Calculated properties

AgSnSb in P2_13 | DFT-PBEsol | D_calc 7.79 g/cm3 | DOS at the Fermi level 0.45 per eV per atom
Pb3I2Cl4 in R-3m | r²SCAN+rVV10 | lowest optical phonon frequency ω_opt(Γ) 24 1/cm | maximum phonon frequency ω_max at Γ (with NAC) 185 1/cm | minimum eigenvalue of the static dielectric tensor 9.50
PtZnSn in R-3m | r²SCAN+rVV10 | fraction of incident solar radiation absorbed by a flat surface 25 % | middle principal plasma frequency normalised by the highest 1
Li3Ir2 in R-3m | DFT (r2SCAN) | resistivity ρ at 300 K 9.6 uOhm cm
antifluorite rubidium telluride in Fm-3m | DFT-PBEsol | bulk modulus 13 GPa
In2PAs in R-3m | GFN1-xTB (tight binding) | frequency of the lowest Γ-point optical mode (negative values denote imaginary frequencies) 130.1 1/cm
PbHgO2 in C2/c | DFT (r2SCAN) | D_calc 8.66 g/cm3 | formation energy with respect to competing phases -9 meV atom⁻¹ | E_coh per atom 3.08 eV/atom
Zn3STe2 in I-4m2 | Stillinger-Weber (force field) | shear modulus (VRH average) 29.18 GPa | Hill-averaged Young's modulus 77.66 GPa | single-crystal elastic constant C11 133.7 GPa | single-crystal elastic constant C12 51.25 GPa | single-crystal elastic constant C13 58.42 GPa | single-crystal elastic constant C33 92.84 GPa
cesium manganese bromide in P6_3/mmc | r²SCAN+U | maximum atomic magnetic moment μ_max 4.56 Bohr magnetons | spontaneous magnetization 0.00 T | energetic preference for ferromagnetism over the lowest-lying alternative ordering -20 meV per magnetic atom [experiment: ordered moment = 3.5 μB (CsNiCl3 type, for Mn, 4.5 K)]
CsLiF2 in C2/c | r²SCAN+rVV10 | D_calc 4.29 g/cm3 | formation energy with respect to competing phases -4 meV atom⁻¹ | E_coh per atom 4.11 eV/atom
rhombohedral SbI3 in R-3 | rev-vdW-DF2 | net spin moment 0.00 μB/atom
K2PtP2 in Cmcm | r²SCAN+rVV10 | atomic volume 25.7 Å³ per atom
LuIr2B in P6222 | DFT-PBE | atomic volume 15.5 Å³ per atom
Ag5(HF2)2F8 in C2/m | DFT (r2SCAN) | atomic volume 12.9 Å³ per atom
Ti/ZnS stack on (110) silicon (ZnS thickness: 1 atomic layers) | Our DFT code (PBE) | n-type barrier height φBn 1.12 eV | index of interface behavior S 0.16
ZnHfF6 in P312 | DFT (r2SCAN) | D_calc 5.58 g/cm3 | formation energy with respect to competing phases 21 meV atom⁻¹ | E_coh per atom 5.14 eV/atom
CsAc2CuSe6 in C2/m | r²SCAN+rVV10 | D_calc 5.97 g/cm3 | formation energy with respect to competing phases 35 meV atom⁻¹ | E_coh per atom 4.39 eV/atom
Na2PdH3 in Immm | r²SCANh | formation enthalpy -0.32 eV/atom
chalcopyrite-type CuPN2 | r²SCAN+rVV10 | D_calc 5.36 g/cm3 | formation energy with respect to competing phases -14 meV atom⁻¹ | E_coh per atom 4.64 eV/atom
Hf3NbC4 in Pm-3m | DFT-PBEsol (remark: doubtful) | HfC–NbC mixing energy (Fm-3m endmembers as reference) -10.45 meV atom⁻¹
antiperovskite Ca3NBi in Pm-3m | DFT-PBE | hole effective mass (harmonic mean over directions) 0.117 m_0
indium arsenate in Cmcm | DFT-PBE | net spin moment 0.00 μB/atom
rock-salt titanium carbide, +1.2% biaxial strain in the (001) plane | MACE-MPA-0 (machine-learned potential) | atomic volume 10.4 Å³ per atom [experiment: unstrained TiC (Fm-3m): volume = 10.13 Å³/atom (diffraction)]
silicon–germanium with 16% germanium content, grown at 900 °C and doped with aluminum to 10^19.97 atoms/cm³ | VASP (PBEsol) | decimal logarithm of the hole number density per cubic centimetre 19.97 | common logarithm of the compensating charge per cubic centimetre 15.69 | log₁₀ of the solubility C_sol in cm⁻³ 19.41 | dopant supersaturation 0.160 eV
LiCa2CoN2 in Pmmm | DFT (r2SCAN) | atomic volume 15.3 Å³ per atom
zinc-blende gallium arsenide in F-43m, -3% biaxial strain in the (111) plane | PET-OMat-S (machine-learned potential) | E(ε) − E(0) 19.70 meV atom⁻¹ | mean in-plane normal stress in the tension-positive convention -4.657 GPa
(210)-oriented thorium monotelluride surface in Pm-3m | r²SCAN+rVV10 | workfunction 3.42 eV
Be2ZnP2 in R3m | DFT-PBEsol | formation enthalpy -0.14 eV/atom
La4N2Te3 in Pnnm | HSE06@PBE | theoretical Eg^dir 1.337 eV
AgAl in P2_13 | EAM (force field) | frequency of the lowest Γ-point optical mode (negative values denote imaginary frequencies) 38.32 1/cm
Hf6CoGa2 in P-62m | DFT-PBE | atomic volume 19.4 Å³ per atom
Ba2CrRuO6 in P6_3mc, transition: Curie | r²SCAN linear response, Monte Carlo | Curie point from linear-response theory 623 K